First-principles data

Within PBEsol, KSr2O6I (R-3) (-0.75% biaxial strain in the (11-20) plane) is found to have a volume of 15 Å³/atom.
LiNdSn (P63mc) was studied in r2SCAN, where its volume equals 25 Å³/atom.
CrMnAl (I4mm) was studied in LAK, where its volume equals 12 Å³/atom.
Within PBEsol, RbGaSi7Te12 (P1) is found to have a volume of 44 Å³/atom.
Within PBEsol, ScAl6GaP8 (P3m1) is found to have a volume of 21 Å³/atom.
TaW4 (I4/m) was studied in r2SCAN, where its volume equals 16 Å³/atom.
Within PBEsol, β-gallium nitride (at 3 GPa) is found to have a volume of 11 Å³/atom. When GaN (P63mc) at ambient pressure is measured, the volume is 11.52 Å³/atom (diffraction).
Within PET-OMAD-S (machine-learned potential), Pd5Ag (P4/mmm) is found to have a volume of 15 Å³/atom.
Within r2SCAN+rVV10, BaB2S4 (R-3c) is found to have a volume of 24 Å³/atom. Measurements on BaB2S4 (Cc) find a volume of 20.99 Å³/atom (diffraction).
Nb2Se9 (C2/c) was studied in r2SCAN+D3(BJ), where its volume equals 26 Å³/atom.
ordered In0.5Al0.5P0.5As0.5 (R3m) was studied in GFN1-xTB (tight binding), where its volume equals 24 Å³/atom.
A random alloy of PtTe1.48S0.52 (P-3m1) was studied in r2SCAN+rVV10, where its volume equals 24 Å³/atom.
Within OFR2, Cu3Au-type Ni3Sn (-1% biaxial strain in the (001) plane) is found to have a volume of 12 Å³/atom. When unstrained Ni3Sn (Pm-3m) is measured, the volume is 13.03 Å³/atom (diffraction).
Within OFR2, copper monosulfide (F-43m) is found to have a volume of 17 Å³/atom. Measurements on CuS (P63/mmc) find a volume of 17.01 Å³/atom (diffraction).
ordered Sr0.5Ca0.5AgP (P-3m1) was studied in HSEsol, where its volume equals 21 Å³/atom.
Y3Te4 (Pbam) was studied in r2SCAN+rVV10, where its volume equals 33 Å³/atom.
Within PBEsol, Hg7S2Te5 (R3m) is found to have a volume of 32 Å³/atom.
Within PET-OMAD-S (machine-learned potential), Rb2KInBr4 (P2/m) (+2% uniaxial strain along [001]) is found to have a volume of 38 Å³/atom.
Within r2SCAN, Na3PaNp2N6 (C2/m) is found to have a volume of 15 Å³/atom.
Li3PaU3S8 (R-3m) was studied in r2SCAN, where its volume equals 23 Å³/atom.
Within SevenNet-0 (machine-learned potential), RbTlSc2S4 (P-6m2) is found to have a volume of 24 Å³/atom.
Within r2SCAN+rVV10, TbTmS2Br2 (Pmm2) is found to have a volume of 29 Å³/atom.
Within r2SCAN, Bi2O2S (Pnnm) (-0.5% uniaxial strain along [001]) is found to have a volume of 18 Å³/atom.
Sc2CoNi2 (Immm) was studied in r2SCAN, where its volume equals 15 Å³/atom.